We ran HSE12 on beta-Li₃TaO₄ and found that its theoretical smallest direct gap is 6.796 eV. In experiments on it, the smallest direct gap is 4.85 eV (diffuse reflectance). We ran r2SCAN+U on YbCu3Fe4O12 [Im-3] and found that its log moment slope with log volume is 0.15 and its hydrostatic bulk modulus is 209 GPa. We ran r2SCAN+D3(BJ) on a sheet of Ni2AsSe2 (two layers, turned 180°, Se over Se) and found that its density of states within about 0.2 eV of the Fermi level is 0.470 states/eV per atom and its binding energy of the two layers is 0.357 J/m². When N3 V1 Zr2 [C2/m] is calculated with r²SCAN, the magnetic moment is 0.36 μB/atom. We ran r2SCAN+rVV10 on Eu1 N3 O9 [P2₁/c] and found that its magnetic moment is 0.46 μB/atom. We ran HSE06 on Ag1 Cs3 K2 Sb2 [R-3m] (remark: without LO-TO splitting) and found that its highest zone-center phonon is 174 cm-1. We ran r²SCAN on B1 Cu1 S1 Se1 [Cc] and found that its electronic permittivity is 8.36, its ionic permittivity is 1.20, its refractive index is 2.89, its birefringence is 0.110, its reflectance below the gap is 0.236 and its electronic polarisability is 10.5 Å³ per formula unit. When P3 Pt7 Sc1 Sr2 [I-4m2] is calculated with r²SCAN, the interband ε2 (3 eV) is 12 and the interband ε2 (5 eV) is 7.6. When melt-quenched amorphous hafnium silicon oxide (Si/(Hf+Si) = 0.28) is calculated with r2SCAN with HSE06's shift (remark: a learned potential made the glass), the theoretical Tauc gap is 5.710 eV and the refractive index at 633 nm is 1.932. We ran LDA on PbCrF6 [Fm-3m] and found that its density of states within about 0.2 eV of the Fermi level is 1.005 states/eV per atom, its spin polarisation near the Fermi level is 100 % and its largest spin moment on one atom is 1.849 μB. When ZrGe [Fm-3m] is calculated with rSCAN, the density of states within about 0.2 eV of the Fermi level is 0.221 states/eV per atom and the mean Fermi velocity is 5.016 10⁵ m/s. We ran r2SCAN+rVV10 shifted to the HSE06 gap on B1 O3 Sb1 [C2/c] and found that its refractive index at 589 nm (at 6° from a) is 1.90, its refractive index at 589 nm (along b) is 1.95 and its refractive index at 589 nm (nearly perpendicular to the ab plane) is 1.99. We ran r2SCAN+rVV10 on As2 K2 Pd1 [Cmcm] and found that its theoretical least direct gap is 0.90 eV. When 2H-NbTe₂ [P6₃/mmc] is calculated with r2SCAN+rVV10, the shear modulus is 21.7 GPa, the Young's modulus is 53.4 GPa, the Poisson ratio is 0.23, the density is 7.02 g/cm³, the hydrostatic bulk modulus is 26.6 GPa and the universal anisotropy index is 2.1. Experiment gives NbTe2 (hexagonal) a density of 7.6 g/cm³ (298 K). When Hf5Bi4 [I4/m] (+1.6% biaxial strain in the (001) plane) is calculated with HSE06, the density of states within about 0.2 eV of the Fermi level is 0.655 states/eV per atom and the mean in-plane stress, positive in tension is 1.855 GPa. When Co1 Pr4 Sn8 [Pmm2] is calculated with PBEsol+DMFT at 600 K with a fixed double counting (remark: 4f levels left out), the magnetic ions' share of the states at the poorer edge of the gap by DMFT, taken as 0 if there is no gap or a wide band sets it is 0.00 %. We ran r2SCAN + SOC on p-type conduction in As1 S1 Y1 [Pnma] (remark: The undoped crystal's own electrons and holes change the coefficient by 10 μV/K or more up to 10¹⁹ per cm³ at 300 K, up to 10¹⁹ at 600 K and up to 10²⁰ at 900 K, and the second set's often at heavier doping and lower temperature too. Those values, of which some even have their sign reversed, hang on the gap, and on giving electrons and holes the same relaxation time. r2SCAN usually makes a gap too narrow) and found that its Seebeck coefficient at 300 K (doping 1e+18 per cm³) is -47 μV/K and its Seebeck coefficient at 300 K (doping 1e+19 per cm³) is 107 μV/K. We ran r²SCAN on Ca2 Pd5 Zn4 [Fmmm] and found that its resistivity times mean free path along worst axis is 24.6 ×10⁻¹⁶ Ω m². We ran r²SCAN on ordered Mg₀.₂₅Cd₀.₇₅Te [I-42m] ((110) in-plane biaxial strain of +1.5%) and found that its theoretical band gap is 1.46 eV. When Fm-3m Cu(111) deposited on C2/m Ga₂O₃(100) is calculated with r2SCAN+rVV10 (remark: this method failed a lab check: work of separation), the work of separation is 0.82 J/m². We ran r2SCAN + SOC on p-type conduction in In1 S2 Sc1 [R-3m] (remark: The undoped crystal's own electrons and holes change the coefficient by 10 μV/K or more up to 10¹⁸ per cm³ at 600 K and up to 10¹⁹ at 900 K, and the second set's often at heavier doping and lower temperature too. Those values hang on the gap, and on giving electrons and holes the same relaxation time. r2SCAN usually makes a gap too narrow. HSE06 gives these bands a gap of 0.82 eV) and found that its Seebeck coefficient at 900 K (doping 1e+18 per cm³) is 210 μV/K, its Seebeck coefficient at 900 K (doping 1e+19 per cm³) is 302 μV/K and its Seebeck coefficient at 900 K (doping 1e+20 per cm³) is 146 μV/K. We ran r²SCAN on Al1 Ga2 Sc1 [P4/mmm] and found that its formation energy is -0.50 eV/atom. We ran r2SCAN+rVV10 on MgIn12Bi6 [R-3m] and found that its mean Bader basin volume (Mg) is 7.8 Å³, its mean Bader basin volume (In) is 26.7 Å³ and its mean Bader basin volume (Bi) is 35.5 Å³. When Ga1 Nb4 Te8 [R3m] is calculated with HSE06, the theoretical least direct gap is 0.84 eV.